Calculated properties

As measured, SnS2 (P-3m1) has a band gap of 2.48 eV (2H polytype, hexagonal layered, single crystal, 0 K, FTIR optical absorption). When 2H-SnS2 (P-3m1) is calculated with HSE06, the theoretical band gap is 2.1 eV.

As measured, LiBH4 (Pnma) has a formation enthalpy of -190.8 kJ/mol (298 K). When LiBH4 (F-43m) is calculated with PBE, the formation energy per atom is -0.3 eV per atom.

We ran PBEsol on Pt4Pd3Ir3H2 (P-4m2) and found that its formation energy per atom is 0.0 eV per atom.

When a neutral Pt-on-Pd antisite (6-fold site) in Ti3Pt2Pd3Si8 (Pm) (32-atom cell) is calculated with PBEsol, the mean radial shift ⟨Δr⟩ of the defect's first neighbours (negative if inward) is -0.004 Å and the largest atomic shift in the host crystal is 0.121 Å.

When Cd2HgS2Se (I-4m2) is calculated with PET-MAD-S 1.6 (machine-learned potential), the volume is 27 Å^3/atom.

We ran r2SCAN+rVV10 on BiRhLi (F-43m) and found that its formation energy per atom is -0.2 eV per atom.

When half-Heusler RuTaSb is calculated with PBEsol (remark: without LO-TO splitting), the highest-frequency Γ mode without LO–TO splitting is 235 cm-1.

Measurements on unstrained AlP (F-43m) find a band gap of 2.45 eV (300 K, indirect absorption edge). We ran r²SCAN on zinc-blende AlP (F-43m) (+2.4% biaxial strain in the (001) plane, other dimensions held) and found that its theoretical band gap is 1.8 eV.

When ordered Sn0.125Si0.875 (P3m1) is calculated with PET-OMAD-S (machine-learned potential), the frequency of the lowest Γ-point optical mode (negative values denote imaginary frequencies) is 47.24 cm-1.

When GaCo2La (Pmma) is calculated with PBE, the net magnetic moment μ is 0.5 μB/atom.

We ran Boltzmann equation in PBEsol on CuLiO2 (C2/m) (temperature: 300) and found that its average κL (PBEsol, 300 K) is 13.9 W/(m K).

When HgNa2I4 (P-42m) is calculated with PBEsol, the me* is 0.41 m_e.